| Crystal | Space group | Case | Theory | V/N [Å³/atom] | experiment |
|---|---|---|---|---|---|
| Li3FeMoO5 | P1 | - | r2SCAN | 8.8 | - |
| Ca2Mg17 | R-3m | - | r2SCAN | 25.0 | - |
| body-centered tetragonal indium metal | - | +1% (001) biaxial strain | PET-OMAD-S (machine-learned potential) | 25.7 | unstrained In (I4/mmm): volume = 26.02 Å³/atom (diffraction) |
| SrZn2Sb2 | P-3m1 | - | PBE | 27.9 | volume = 27.06 Å³/atom (diffraction) |